formula, space group, case, lab value, theory, volume per atom [A^3/atom]
MgNiGaO4, Imma, -, -, PBEsol, 10
hexagonal Ti₆CuTe₂, P6̄2m, -, -, PET-MAD-S 1.6 (machine-learned potential), 18
zircon-type ScVO4, I41/amd, +3% biaxial strain in the (110) plane, unstrained ScVO4 (I41/amd): volume = 11.72 Å³/atom (diffraction), PBEsol, 12
monoclinic C₁₆H₁₂O₂, P2₁, -, -, r²SCAN+rVV10, 9
cubic Sc₃AlO, Pm3̄m, -, -, MACE-MPA-0 (machine-learned potential), 17
cubic Cu₃In, Pm3̄m, -, -, SG4, 14
tetragonal ZrGeO₄ (zirconium germanate), I4₁/amd, -, ZrGeO4 (I41/a): volume = 10.41 Å³/atom (diffraction), r2SCAN, 12
cubic AuSbTe, P2₁3, -, -, r²SCAN+rVV10, 26